The first ionization energy of the hydrogen atom is 13.60 eV. In the gas phase, helium has a first ionization energy of 24.59 eV as a free atom.